Simulation summary

* ZrPt7 (Fm-3m): r²SCAN cell volume per atom 15.8 Å^3/atom
* NiGa₂Sb₃ (P3m1): r2SCAN+rVV10 cell volume per atom 24.6 Å^3/atom
* K₂Sn₂Ge₂O₇ (P-3m1): r²SCAN cell volume per atom 17.0 Å^3/atom
* Ra₄GdIr₃O₁₂ (R-3m): r²SCAN cell volume per atom 15.3 Å^3/atom
* LuBiO₄ (P42₁2): r2SCANh cell volume per atom 12.5 Å^3/atom
* C₁₅H₁₄F₂N₂Si (P-1): r2SCAN+rVV10 cell volume per atom 9.5 Å^3/atom
* PtCoCu6 (P4/mmm), +1.6% biaxial strain in the (001) plane: EAM (force field) cell volume per atom 11.8 Å^3/atom
* BaAg₃Si (R3m): r²SCAN cell volume per atom 23.9 Å^3/atom
* K₄In₃RuO₈ (R-3m): r²SCAN cell volume per atom 14.1 Å^3/atom
* Al2B4As3PSb2 (Cm): HSE cell volume per atom 17.7 Å^3/atom
* MoO₂ (R3m): optB88-vdW cell volume per atom 11.4 Å^3/atom; vs measured: MoO2 (P21/c): volume = 10.83 Å³/atom (diffraction)
* NaBiTa2O6 (Fm-3m): GGA-PBEsol cell volume per atom 12.8 Å^3/atom
* orthorhombic inverse perovskite Sr₃SiO, -2.4% biaxial strain in the (001) plane: MACE-MPA-0 (machine-learned potential) cell volume per atom 24.8 Å^3/atom; vs measured: unstrained Sr3SiO (Pnma): volume = 25.54 Å³/atom (diffraction)
* NaLaSn₂(P₂S₆)₂ (P1): SCAN cell volume per atom 23.2 Å^3/atom
* Mg2ScWS6 (R3): PET-OMAD-S (machine-learned potential) cell volume per atom 19.4 Å^3/atom
* BaPdAs (P-6m2): r2SCAN-L cell volume per atom 26.4 Å^3/atom
* TlAl7P8S32 (I-4): HSE06+D3 cell volume per atom 21.5 Å^3/atom
* YMg₄Pd (Cmcm): r²SCAN cell volume per atom 22.7 Å^3/atom
* beta-ZrSi (Cmcm), +1.2% uniaxial strain along [010]: HISS cell volume per atom 17.5 Å^3/atom; vs measured: unstrained ZrSi (Cmcm): volume = 17.49 Å³/atom (diffraction)
* AlCr₄Se₈ (F-43m): r²SCAN cell volume per atom 21.7 Å^3/atom
* Li₂ZnGeO₄ (Pc): r²SCAN cell volume per atom 10.8 Å^3/atom
* CsGeBiCl₆ (P312): mBEEF cell volume per atom 36.3 Å^3/atom
* La₂CBr (R-3m): r2SCAN+rVV10 cell volume per atom 24.7 Å^3/atom
* rock-salt BaO (Fm-3m): rev-vdW-DF2 cell volume per atom 22.0 Å^3/atom
* Ti₃Si (Cmcm): r2SCAN+rVV10 cell volume per atom 15.3 Å^3/atom
* Mn₂Ga₆P (P-42₁m): r²SCAN cell volume per atom 17.3 Å^3/atom
* Tl₄MnI₇ (P2₁/m): r2SCAN+U+rVV10 cell volume per atom 41.5 Å^3/atom
* Li₂LaAlO₄ (I-42m), +1.6% biaxial strain in the (110) plane: DFT-LDA cell volume per atom 11.0 Å^3/atom
* NaAlS₂ (P-4m2): r2SCANh cell volume per atom 22.6 Å^3/atom
* C16H22Br6F2N2Sn (P-1): r2SCAN+D3(BJ) cell volume per atom 12.3 Å^3/atom; vs measured: volume = 12.91 Å³/atom (296 K, diffraction)
* Zn2As2O7 (C2/m), at 15 GPa: LDA+U cell volume per atom 10.2 Å^3/atom; vs measured: Zn2As2O7 (C2/c) at ambient pressure: volume = 12.13 Å³/atom (240 K, diffraction)
* CsRbLi₂Hg₂Te₄ (Cmm2): AM05 cell volume per atom 33.9 Å^3/atom